[r2SCAN+rVV10] monoclinic CuC₂S₂ (space group C2/m, No. 12): cell volume per atom = 15 Å3/atom
[r2SCAN+rVV10] MgHgBr2 (space group R-3m): cell volume per atom = 29 Å3/atom
[PET-OMAD-S (machine-learned potential)] MgGa2GeN4 (space group I-4): cell volume per atom = 12 Å3/atom
[DFT-PBE] antifluorite dilithium selenide, uniaxial strain ε = -0.8% along [001]: cell volume per atom = 18 Å3/atom; vs experimental value: unstrained Li2Se (Fm-3m): volume 18.05 Å³/atom (diffraction)
[DFT (r2SCAN)] rhombohedral NbWC (space group R3m, No. 160): cell volume per atom = 13 Å3/atom
[DFT (r2SCAN)] orthorhombic PtGeTe (space group Pca2₁, No. 29): cell volume per atom = 21 Å3/atom
[RPBE] trigonal HgCdSe₂ (space group P3m1, No. 156): cell volume per atom = 31 Å3/atom
[r2SCAN+rVV10] monoclinic CoCs₂O₃ (space group C2/m, No. 12): cell volume per atom = 21 Å3/atom
[DFT (LDA)] NaCl-type calcium monosulfide, external pressure of 1 GPa: cell volume per atom = 21 Å3/atom; vs experimental value: CaS (Fm-3m) at ambient pressure: volume 23.03 Å³/atom (diffraction)
[PBE+D3(BJ)] rock-salt strontium monosulfide, (001) in-plane biaxial strain of +1.5%: cell volume per atom = 28 Å3/atom; vs experimental value: unstrained SrS (Fm-3m): volume 27.27 Å³/atom (diffraction)
[r2SCAN+rVV10] hexagonal Ga₂Rh₃Ac (space group P6/mmm, No. 191): cell volume per atom = 18 Å3/atom
[DFT (LDA)] MoAlB MAB phase (space group Cmcm): cell volume per atom = 11 Å3/atom; vs experimental value: volume 11.61 Å³/atom (diffraction)